Computed values

formula, symmetry, case, experimental value, method, V/N [Å3/atom]
Hf4GaO8, F-43m, -1% isotropic strain within the (001) plane, -, HSE03, 15.0
Ba4Sn3O10, I4/mmm, -, -, GGA-PBEsol, 14.9
ordered Si0.5Ge0.25Sn0.25, P3m1, -2% isotropic strain within the (10-10) plane, -, GGA-PBEsol, 23.3
rock-salt ZnTe, Fm-3m, -, ZnTe (F-43m): volume 28.22 Å³/atom (diffraction), GGA-PBEsol, 22.6